Calculations on a self-localized electron in diberyllium carbide (Be₂C) (Fm3̄m) with DFT-r2SCAN (remark: no self-trapped carrier was found) yield a trapping energy E_trap of 0.00 eV. Calculations on Ba₂Cs₃PaTe₆ (C2/m) with r2SCAN+rVV10 yield an energy above the convex hull of 0.0 meV/atom, a cohesive energy per atom of 3.95 eV per atom, a calculated density of 5.14 g/cm^3 and an E_form (SOC) of -1.565 eV per atom. With DFT-r2SCAN, we obtain for Cd₂O₆SnTi (112̄) (P2₁/c) a γ_surf of 1.20 J m⁻². With r2SCAN+rVV10, we obtain for CaTe₂ (Pa3̄) a DOS effective mass md* of the conduction band of 7.9 m_0, an electron effective density of states (Nc) at room temperature of 5.6e+20 per cm³, a CB1–CB2 separation of 0.00 eV, an effective mass of holes of 1.3 m_0, a hole DOS mass mdh of 6.6 m_0 and an effective density of states in the valence band at room temperature of 4.3e+20 per cm³. Calculations on N₂Se₂Sr₅ (C2/m) (biaxially strained by -1.5% in the (001) plane) with DFT-PBEsol yield a directional harmonic mean hole mass ⟨1/mh*⟩⁻¹ of 1.506 m_0, an E_strained − E_unstrained of 3.694 meV/atom and a ⟨σ∥⟩ (tension positive) of -1.515 GPa. Calculations on Ir₄Ni (R3̄m) with DFT-r2SCAN yield a unit cell dimension a of 2.699 Å, a c-axis lattice parameter of 32.28 Å, a calculated density of 20.25 g/cm^3, an average distance from each atom to its closest neighbor of 2.621 Å, a min. Ir–1NN distance of 2.568 Å and a maximum first-shell Ir–neighbour separation r_max of 2.720 Å. Calculations on interstitial H in SiSeS (C2/m) (in the growth that favours it most) with r2SCAN+rVV10 with HSE06 band edges yield a formation energy (charge +1, Fermi level at VBM) of 0.41 eV, a formation energy (charge 0, Fermi level at VBM) of 2.63 eV and a formation energy (charge -1, Fermi level at VBM) of 3.95 eV. With r2SCAN+U, we obtain for FeO₈V₃ (C2) an avg. Bader charge (Fe) of 1.92 e, an avg. Bader charge (V) of 2.24 e and an avg. Bader charge (O) of -1.08 e. Calculations on MgNZr₃ (Pmmm) (uniaxially strained by -3.6% along [100]) with DFT-HSE06 yield a lowest Γ-point phonon frequency excluding acoustic modes (imaginary reported as negative) of 135.9 cm⁻¹. Calculations on CsBa2Bi2O7 (I4/mmm) with G0W0@r2SCAN yield a band narrowing at EF from r2SCAN to G0W0 of -12 %, an occupied bandwidth from G₀W₀ on top of r²SCAN of 6.15 eV and a G0W0 quasiparticle weight at the Fermi level (r2SCAN starting point) of 0.618. Calculations on delta-Ni₃Sb with DFT-r2SCAN yield a Ni–Ni nearest-neighbor distance of 2.55 Å and a first-neighbor distance r(Ni–Sb) of 2.58 Å. With DFT-r2SCAN, we obtain for HfMgNiRh (F4̄3m) a bulk modulus of 152 GPa. Calculations on tripotassium hydrogen diselenate (K₃HSe₂O₈) (C2/c) with r2SCAN+rVV10 yield a r2SCAN+rVV10 work of adhesion Wad with Ag(001) of 0.33 J m⁻², an Ag(001) interface energy σ_int from r2SCAN+rVV10 of 1.25 J m⁻² and a wetting ratio Wad/2γ with Ag(001) (r²SCAN+rVV10) of 0.13. Calculations on AlF₆LiPd (P3̄1c) with DFT-r2SCAN yield a maximum integrated spin magnetization within an atomic sphere of 1.48 Bohr magnetons, an average spin splitting in the highest 1 eV of occupied states of 0.002 eV, a mean spin-splitting energy over the first 1 eV of the unoccupied bands of 0.002 eV and a ΔE (lowest non-altermagnetic order minus lowest altermagnetic order) of 3.1 meV per magnetic atom. Calculations on a vacancy on the Pt sublattice (V_Pt) in half-Heusler PtSbSc (defect formation energy minimized over growth conditions) with r2SCAN with HSE06 band edges (remark: further charges may be stable) yield a formation energy (charge 0, Fermi level at VBM) of 0.76 eV and a formation energy (charge -1, Fermi level at VBM) of 1.44 eV. With DFT-r2SCAN, we obtain for Au₄Ni₃ (I4/mmm) a saturation magnetization of 0.13 T and a spin polarization P at the Fermi energy of -23 %. Calculations on AuPdSn (F4̄3m) with DFT (LDA) yield a ΔHf of -0.13 eV per atom. Calculations on Si at the Al position (Si_Al) in beta-Mn-type Al₂CMo₃ (1/8 substitution) with DFT (LDA) yield an electronic density of states near the Fermi level (within about 0.4 eV) of 0.637 states/eV per atom. Calculations on Ga₂Pd₂Pt₃ (C2/m) with DFT-r2SCAN yield a size of the Ga NMR quadrupolar coupling CQ of 20.4 MHz and a highest nuclear quadrupole resonance frequency of gallium of 10.6 MHz. Calculations on C2H4O2SSe (Pc) (at 4.5 GPa) with r2SCAN+rVV10+SOC yield an atomic volume of 9.7 Å³ per atom. In the lab, C2H4O2SSe (Pc) at ambient pressure shows a volume of 11.87 Å³/atom (173 K, diffraction). With DFT-HSE06, we obtain for ferrous molybdate (FeMoO₄) (P4̄3m) a maximum local magnetic moment of 3.36 Bohr magnetons, a saturation magnetization of 0.00 T and an E(lowest non-FM order) − E(FM) of -9 meV per magnetic atom. With r2SCAN with HSE06 band edges, we obtain for interstitial O (Oᵢ) in BaO₄Sr₃ (Cmmm) (remark: further charges may be stable) a transition level ε(0/−2) measured from the VBM of 2.58 eV and a transition level ε(0/−2) measured down from the CBM of 1.59 eV. Calculations on barium pyroselenite (BaSe₂O₅) (P2₁/c) with DFT-r2SCAN yield an effective mass of electrons of 2.30 m_0. With r2SCAN+rVV10 shifted to the HSE06 gap, we obtain for C₁₃H₁₈O₃ (P2₁) a direct absorption onset at α = 1 μm⁻¹ of 5.51 eV, a theoretical absorption onset energy minus bandgap of 0.06 eV, a direct absorption onset at α = 10 μm⁻¹ of 5.55 eV, an α_direct at λ = 589 nm of 0.00 per μm and a η_max of an ideal 0.5 μm thick solar cell (direct transitions only) of 0.0 %. Calculations on La5FeRe3O16 (P-1) with r2SCAN+U yield a Pugh's ductility index (B/G) of 2.49, a longitudinal wave velocity of 5.35 km s⁻¹, a transverse acoustic velocity of 2.74 km s⁻¹, an average elastic wave velocity vm of 3.07 km s⁻¹, a characteristic Debye temperature Θ of 388 K and a κph,min of 1.1 W m-1 K-1. Calculations on the (100) surface of In4GaP5 (I-4m2) (4.1 Å film) with vdW-DF2 (remark: doubtful: it includes the strain energy of another functional's geometry) yield a γ_surf of 0.51 J m⁻². Calculations on Mn₂SbTi (Fm3̄m) with DFT-r2SCAN yield a d ln M/d ln V of 0.87 and a bulk modulus of 99.8 GPa. With r2SCAN+rVV10 shifted to the HSE06 gap, we obtain for V4MoSe10 (R3m) a static refractive index n(0) of 3.95, a high-frequency dielectric constant ε∞ of 15.6, a RI at 589 nm of 3.85, a Δn (long-wavelength limit) of 0.862, a refractive-index anisotropy at 589 nm of 0.926 and a direct absorption onset at α = 1 μm⁻¹ of 0.73 eV. Calculations on amorphous Ge26Sb17Se57 with r2SCAN+rVV10 (remark: a learned potential made the glass; this method failed its lab check; its conductivities tend to be low) yield a thermal conductivity at 600 K from Allen-Feldman theory of 0.162 W m-1 K-1. Calculations on Cu₂Pd₆Ti (C2/m) with DFT-r2SCAN yield a density of states at the Fermi energy of 0.37 per eV per atom. Calculations on Cu₂STe₂Zr (C2/m) with DFT-r2SCAN (remark: without LO-TO splitting) yield a highest phonon wavenumber at q = 0 (without LO–TO splitting) of 307 cm⁻¹. With DFT-r2SCAN, we obtain for As₂Ga₂Sc₅ (Cmce) a N_3d(EF) of Sc in states/(eV·Sc atom) of 0.86, a N_4s(EF) of Ga in states/(eV·Ga atom) of 0.007, a N_4p(EF) of Ga in states/(eV·Ga atom) of 0.11, a N_4s(EF) of As in states/(eV·As atom) of 0.004 and a N_4p(EF) of As in states/(eV·As atom) of 0.028.